Task: estimate the DFT-r2SCAN result for Ni4Au (C2/m).
Answer: length of lattice vector a 4.325 Å, b lattice parameter 13.32 Å, cell parameter along the c axis 2.626 Å, volumetric mass density 11.93 g/cm³, average nearest-neighbor distance 2.438 Å and mean interatomic distance between gold and its 12 nearest neighbouring atoms 2.663 Å

Task: estimate the DFT-r2SCAN result for Mo3B (Cmcm).
Answer: real dielectric function ε_1(633 nm) 4.2 and imaginary relative permittivity (2nk) at 633 nm 34

Task: estimate the r2SCAN+U+rVV10 result for Cs2MoCl6 (Fm-3m).
Answer: density of states effective mass for electrons 3.7 m_e, electron effective density of states (Nc) at room temperature 1.8e+20 cm⁻³, gap to the next-higher conduction band in the same spin channel 2.38 eV, energy offset to the CBM of the other spin channel 1.17 eV, effective mass of a hole (m*_h) 3.4 m_e and m_dh* 3.9 m_e

Task: estimate the r2SCAN+U result for LaTiSiO5 (C2/c).
Answer: Néel temperature T_N 1.2 K, T_MFA 2.6 K, Curie–Weiss temperature -2.4 K, magnon bandwidth W 1.4 meV, highest magnon speed 0.85 km/s and minimum spin-wave velocity 0.21 km/s

Q: What does DFT-HSE06 give for Ag2Te3 (Immm)?
A: The calculated VBM–CBM gap is 0.00 eV.

Q: What does r2SCAN+SOC give for Zn2SnSiAs4 (I-42m) (remark: The undoped crystal's own electrons and holes change the coefficient by 10 μV/K or more up to 10¹⁹ per cm³ at 600 K and up to 10¹⁹ at 900 K, and the second set's often at heavier doping and lower temperature too. Those values, of which some even have their sign reversed, hang on the gap, and on giving electrons and holes the same relaxation time. r2SCAN usually makes a gap too narrow. HSE06 gives these bands a gap of 0.69 eV)?
A: The intrinsic S at room temperature (DOS scattering model) is -224 μV/K, the intrinsic S at T = 600 K (DOS scattering model) is -247 μV/K and the intrinsic S at T = 900 K (DOS scattering model) is -199 μV/K.

Q: What does DFT-r2SCAN give for BaScMg2 (P4/mmm)?
A: The average QTAIM atomic volume of Ba is 34.2 Å3, the average QTAIM atomic volume of Sc is 21.8 Å3 and the average QTAIM atomic volume of Mg is 33.7 Å3.

Q: What does r2SCAN+D4 give for Sb2AsS2 (C2/m)?
A: The exfoliation energy (E_exf) is 28.7 meV Å⁻² and the non-dispersion part of the exfoliation energy is 14.9 meV Å⁻².

Q: What does DFT-PBEsol give for Co10NiPtAl4 (Imm2) (under uniaxial strain of -4.5% in the [100] direction)?
A: The near-Fermi-level density of states (DOS, window half-width ≈ 0.4 eV) is 1.174 states/eV per atom, the electron spin polarization in an energy window around E_F is -59.62 %, the largest local spin magnetic moment μ_spin is 1.378 Bohr magnetons and the uniaxial stress (+ tensile, − compressive) is -11.98 GPa.

Q: What does DFT-r2SCAN give for SrRh3 (R-3m)?
A: The plasma frequency ω_p is 3.07 eV, the rms electron group velocity at E_F is 2.58 ×10⁵ m/s, the interconnect figure of merit ρλ is 15.2 ×10⁻¹⁶ Ω m², the lowest Drude plasma frequency is 1.91 eV, the largest principal plasma frequency is 3.51 eV and the best-axis ρλ is 12.1 ×10⁻¹⁶ Ω m².

Q: What does DFT-r2SCAN give for alpha-Bi2Mo3O12?
A: The Bi root mean square displacement (1D RMSD) at 298 K is 0.092 Å, the Mo root mean square displacement (1D RMSD) at 298 K is 0.089 Å and the O root mean square displacement (1D RMSD) at 298 K is 0.114 Å.

Task: estimate the DFT-r2SCAN result for Sc5Mg2Ag2Zn (P4/mbm).
Answer: zz component of the Mg electric-field-gradient tensor in its principal axis system 0.05 ×10²¹ V/m², EFG asymmetry parameter η at the Mg site 0.12, magnitude of the Mg quadrupole coupling constant 0.231 MHz, maximum magnesium nuclear quadrupole resonance (NQR) frequency 0.069 MHz, zz component of the Ag electric-field-gradient tensor in its principal axis system -5.39 ×10²¹ V/m² and EFG asymmetry parameter η at the Ag site 0.37

Task: estimate the DFT-r2SCAN result for AmZn3As3 (P6_3/mmc).
Answer: NN Zn–As separation 2.39 Å and NN Am–As separation 2.97 Å

Task: estimate the DFT-r2SCAN result for ZrMo2B4 (Immm).
Answer: Zr 4d contribution to N(E_F) in states per eV per Zr atom 0.42, Mo 4d contribution to N(E_F) in states per eV per Mo atom 0.76 and B 2p contribution to N(E_F) in states per eV per B atom 0.10

Task: estimate the DFT-r2SCAN result for LaTiNbGe2 (I-4m2).
Answer: average QTAIM atomic volume of La 21.9 Å3, average QTAIM atomic volume of Ti 12.7 Å3, average QTAIM atomic volume of Nb 20.0 Å3 and average QTAIM atomic volume of Ge 24.6 Å3

Task: estimate the r2SCAN+rVV10 with HSE06 band edges result for MgAl2Se4(0001)/copper indium sulfide (101).
Answer: valence-band edge of MgAl2Se4 above that of CuInS2 0.456 eV and conduction-band edge of MgAl2Se4 above that of CuInS2 1.23 eV

Q: What does r2SCAN+rVV10 give for amorphous Hf56Sc33Si11 oxynitride with 50% N (remark: a learned potential made the glass; this method failed its lab check; its conductivities tend to be low)?
A: The κ at room temperature in the Allen-Feldman model is 0.785 W/mK and the 300 K thermal diffusivity is 0.329 mm²/s.

Q: What does r2SCAN+U give for K4Co(PO4)2 (C2/m)?
A: The electron occupation of the 3p subshell per potassium atom is 6.0, the barycentre of the filled part of the K 3p band referenced to the valence band edge E_v is -12.25 eV, the electron occupation of the 3d subshell per cobalt atom is 7.2, the barycentre of the filled part of the Co 3d band referenced to the valence band edge E_v is -2.50 eV, the electron occupation of the 3p subshell per phosphorus atom is 1.1 and the barycentre of the filled part of the P 3p band referenced to the valence band edge E_v is -5.22 eV.

Task: estimate the DFT-r2SCAN result for La2PdPtCu (P2_1/m).
Answer: imaginary part of the interband dielectric function at 0.5 eV 68, imaginary part of the interband dielectric function at 0.75 eV 49, imaginary part of the interband dielectric function at 1 eV 34, imaginary part of the interband dielectric function at 1.25 eV 25, imaginary part of the interband dielectric function at 1.5 eV 19 and imaginary part of the interband dielectric function at 2 eV 12

Task: estimate the DFT-r2SCAN result for PdIn2Sn2 (I4_1/amd).
Answer: average QTAIM atomic volume of Pd 21.6 Å3, average QTAIM atomic volume of In 23.9 Å3 and average QTAIM atomic volume of Sn 26.8 Å3

Task: estimate the r2SCAN+U result for FePO4·2H2O (P2_1/c).
Answer: average volume per atom 9.5 Å3/atom
Experiment gives FePO4·2H2O (P21/c) a volume of 9.51 Å³/atom (diffraction).

Q: What does DFT-r2SCAN give for MgHgS2 (R3m)?
A: The phonon free energy at 50 K is 35 meV atom⁻¹, the phonon free energy at 100 K is 29 meV atom⁻¹, the phonon free energy at 200 K is 8 meV atom⁻¹, the phonon free energy at 298 K is -23 meV atom⁻¹, the phonon free energy at 600 K is -161 meV atom⁻¹ and the phonon free energy at 1000 K is -402 meV atom⁻¹.

Q: What does DFT-PBEsol give for a (100)-oriented FeRh2Co surface (I-4m2) (t_film = 7.3 Å)?
A: The near-Fermi-level density of states (DOS, window half-width ≈ 0.2 eV) is 1.559 states/eV per atom, the electron spin polarization in an energy window around E_F is -10.22 % and the largest local spin magnetic moment μ_spin is 3.009 Bohr magnetons.

Q: What does DFT-r2SCAN give for AgSiF6 (P-1)?
A: The mean on-site interatomic force constant (IFC) for Ag is 191 N/m, the mean on-site interatomic force constant (IFC) for Si is 578 N/m and the mean on-site interatomic force constant (IFC) for F is 182 N/m.

Task: estimate the r2SCAN+rVV10 result for TaS3 (P2_1/m).
Answer: current spin polarization P (majority minus minority) 0.00 %, rms group velocity of electrons at the Fermi energy 9.32 10⁵ m/s, ω_p,min over all directions 1.30 eV, electron mean free path–resistivity product λρ_0 19.4 10⁻¹⁶ Ω m², ρ_0λ along the optimal transport axis 9.2 10⁻¹⁶ Ω m² and product of bulk resistivity and mean free path along the least favourable axis 128.9 10⁻¹⁶ Ω m²

Q: What does DFT-r2SCAN give for Y2Ag (P4/mmm)?
A: The maximum local spin magnetic moment μ_spin within a sphere is 0.62 Bohr magnetons.

Task: estimate the DFT-r2SCAN result for CdIn2F8 (C2/m).
Answer: calculated minimum direct energy gap 4.32 eV

Q: What does GW (G0W0@r2SCAN) give for RbCsPtC2 (P3m1)?
A: The calculated lowest direct bandgap is 1.993 eV.

Task: estimate the DFT-r2SCAN result for FrNb(PO4)2 (C2/m).
Answer: average QTAIM atomic volume of Fr 42.0 Å3, average QTAIM atomic volume of Nb 8.8 Å3, average QTAIM atomic volume of P 2.9 Å3 and average QTAIM atomic volume of O 17.0 Å3

Task: estimate the r2SCAN+rVV10 result for Rb2BiUTe4 (P2/m).
Answer: energy above hull (E_hull) 3 meV atom⁻¹, cohesive energy 3.51 eV/atom, volumetric mass density 6.03 g/cm³ and ΔH_f (incl. SOC) -0.936 eV/atom

Task: estimate the r2SCAN+D3(BJ) result for ZnSbS3 (C2/m).
Answer: volumetric mass density 4.069 g/cm³, average nearest-neighbor distance 2.367 Å, length of lattice vector a 6.316 Å, b lattice parameter 12.51 Å, cell parameter along the c axis 6.021 Å and angle β between the conventional lattice vectors a and c 103.5 degrees

Q: What does r2SCAN+U give for RbMnCr2O8 (P-1)?
A: The energy above hull (E_hull) is 11 meV atom⁻¹ and the volumetric mass density is 3.29 g/cm³.